Calculated properties

We ran WC on BrClRb2 (space group P4/mmm, no. 123) and found that its computed bandgap energy is 3.96 eV.

When TaP (tantalum phosphide) (space group P-6m2, no. 187) is calculated with PET-OMat-S (machine-learned potential), the atomic volume is 15.9 A^3/atom.

We ran DFT (r2SCAN) on Br6In2Zr (space group Fm-3m, no. 225) and found that its net spin moment is 0.00 μ_B/atom.

We ran r²SCAN+rVV10 on Ni3Pd (space group R-3m, no. 166) and found that its atomic volume is 11.8 A^3/atom.

When CaGeN2 (space group R-3m, no. 166) is calculated with PET-OMat-S (machine-learned potential), the E_form is -0.26 eV per atom.

When Be3NiTiV (space group R3m, no. 160) is calculated with DFT (PBE), the D_calc is 4.71 g/cm^3, the energy above the lowest-energy combination of other phases is 16 meV atom⁻¹, the E_coh per atom is 4.70 eV per atom and the Fermi-level density of states is 0.62 per eV per atom.

We ran DFT (r2SCAN) on HK2NbO4 (space group Fdd2, no. 43) and found that its E_form is -2.30 eV per atom.

When CsI4Tl2 (space group I4/mmm, no. 139) is calculated with hybrid DFT (HSE06), the computed E_g^dir is 1.20 eV.

When InS (indium monosulfide) (space group R-3m, no. 166) is calculated with hybrid DFT (HSE06), the computed bandgap energy is 0.70 eV. Measurements on InS (β, orthorhombic, Pnnm) find a band gap of 2.07 eV (indirect).

We ran DFT (r2SCAN) on Ga6Pt7Sc4 (space group R3m, no. 160) and found that its D_calc is 11.16 g/cm^3, its energy above the lowest-energy combination of other phases is 95 meV atom⁻¹, its E_coh per atom is 5.29 eV per atom and its Fermi-level density of states is 0.47 per eV per atom.

When CdLiMgPd (space group F-43m, no. 216) is calculated with DFT (PBEsol), the computed bandgap energy is 0.00 eV.

When AsGdPt (space group P63mc, no. 186) is calculated with DFT (r2SCAN), the atomic volume is 20.7 A^3/atom.

When CdTiO3 (cadmium titanate) (space group Pna21, no. 33) is calculated with DFT (r2SCAN), the computed bandgap energy is 2.86 eV. Experiment gives CdTiO3 (Pnma) a band gap of 2.8 eV (powder, diffuse reflectance).

When rock-salt LaSe (space group Fm-3m) is calculated with DFT (PBEsol) (remark: doubtful), the electrical resistivity at 300 K is 18.3 μΩ-cm. When it is measured, the resistivity is 54.1 μΩ cm.

When Ge4Mo3Sc2 (space group Pnma, no. 62) is calculated with DFT (r2SCAN), the computed bandgap energy is 0.00 eV.

When NiTa3 (space group Pm-3m, no. 221) is calculated with EAM (force field), the atomic volume is 15.2 A^3/atom.